Simulation summary

formula  space group  system  functional  remark  theoretical bandgap [eV]  measured
POI3  Pmn2_1, #31  +1.5% [001] uniaxial strain  HSE06+D3  doubtful: the differences between the cells may be largely numerical noise or rounding  3.20  -
Hg3Ga2S6  P2_1, #4  non-spin-polarized  r2SCAN meta-GGA  -  1.41  -
PbCdSn2Br8  P2/m, #10  -  r²SCAN+rVV10  -  2.21  -
Rb2VCl6  Immm, #71  -  HSE06 hybrid DFT  -  2.32  -
3R-indium(II) selenide  -  -  r²SCANh  -  1.25  band gap = 1.35 eV (layered bulk crystal, polytype not specified, optical transmission)
Gd4PtCd  F-43m  -  r2SCAN meta-GGA  -  0.00  -
Al2VS4  P-3m1  -  HSE06 hybrid DFT  -  1.88  -
Cs2NaIrO6  Fm-3m, #225  -  PBEsol0  -  2.17  -
C7H12ClO6P  P-1, #2  -  HSE06 hybrid DFT  -  5.30  -
cubic trihafnium tetranitride  I-43d, #220  -  GW (G₀W₀@r²SCAN)  -  1.92  band gap = 1.8 eV (cubic Th3P4 type, nearly direct; spectroscopy combined with theory, soft X-ray spectroscopy)
AuPt2Zn  P4/mmm, #123  -  MN12-SX  -  0.00  -
C4H4BrCsN2O3  P2_1/c, #14  -  HSE06 hybrid DFT  -  4.41  -
Mg2CdZn3Te6  P3m1, #156  +2.4% isotropic strain within the (0001) plane  evGW0@r²SCAN  -  2.31  -
Cs2MoBr2Cl4  I4/mmm, #139  -  HSE06 hybrid DFT  -  1.48  -
CuHF3  P2_1/c, #14  -  r2SCAN meta-GGA  -  1.66  -
Ni4AgAl5  P4/mmm  -  HSE03  -  0.00  -
rock-salt burnt lime  Fm-3m, #225  -  DSH  -  6.92  band gap = 7.0 eV (NaCl type, approximate value)
Ge2MoO6  C2/c, #15  -  r²SCAN+U  -  1.42  -
RbSnInCl6  P312, #149  -  evGW0@r²SCAN  -  5.19  -
RbAl2Hf2N5  P-3m1  -  HSE06 hybrid DFT  -  2.63  -
CsTlTe2  I4/mcm, #140  -  r²SCAN+rVV10  -  0.50  -
Sr10Pd  C2/m, #12  -  r2SCAN meta-GGA  -  0.00  -
BaSn2P2  R-3m  -  HSE06 hybrid DFT  -  0.17  -
ordered Ga0.5Al0.5Sb  I-42d, #122  -  HSE06 hybrid DFT  -  1.42  -